Computed values

Formula  Symmetry  System  Functional  Mean atomic volume [Å3/atom]  experiment
trigonal Ba₂Pd₁₂As₇  P3̄, trigonal  -  DFT (r2SCAN)  18.0  -
triclinic Fr₄Pd(PO₄)₂  P1̄, triclinic  -  DFT (r2SCAN)  22.4  -
CS14  R-3m  at 6 GPa  vdW-DF-cx  19.4  CS14 (R-3m) at ambient pressure: volume = 25.30 Å³/atom (diffraction)
Mg2TlSn2As5  C222  -  r2SCAN+rVV10  27.8  -
Zr2VSi  P42/n  -  DFT (r2SCAN)  19.0  -
6H-LiBa₃Ir₂O₉  -  -  DFT (r2SCAN)  13.8  volume = 13.80 Å³/atom (diffraction)
rhombohedral InGa₃TlSb₅  R3m, rhombohedral  -  r2SCAN+rVV10+SOC  31.2  -
Zr2As  P-62m  -  PET-MAD-S 1.6 (machine-learned potential)  20.0  -
rhombohedral KNpTe₂  R3̄m, rhombohedral  -  r2SCAN+rVV10  36.8  -
monoclinic Pb₃SSe₂  C2/m, monoclinic  C2/m ordered phase  DFT (r2SCAN)  28.5  -
monoclinic KCrHfS₄  P2/m, monoclinic  -  DFT (r2SCAN)  24.4  -
rhombohedral PuNi₃  R3̄m, rhombohedral  -  DFT (r2SCAN)  14.0  volume = 14.64 Å³/atom (diffraction)